Compound  Symmetry  Method  Result  observed
orthorhombic SrSi  Cmcm  SevenNet-0 (machine-learned potential)  average volume per atom 27.9 Å3/atom  volume = 27.64 Å³/atom (diffraction)
trigonal RbAlMo2O8  P-3  G0W0 with the Bethe-Salpeter equation (from r2SCAN)  calculated optical band gap (G0W0-BSE) 4.44 eV; lowest zero-momentum exciton energy E_X (G0W0/BSE) 4.45 eV; calculated exciton binding energy E_b accounted for in the optical band gap 2.55 eV  -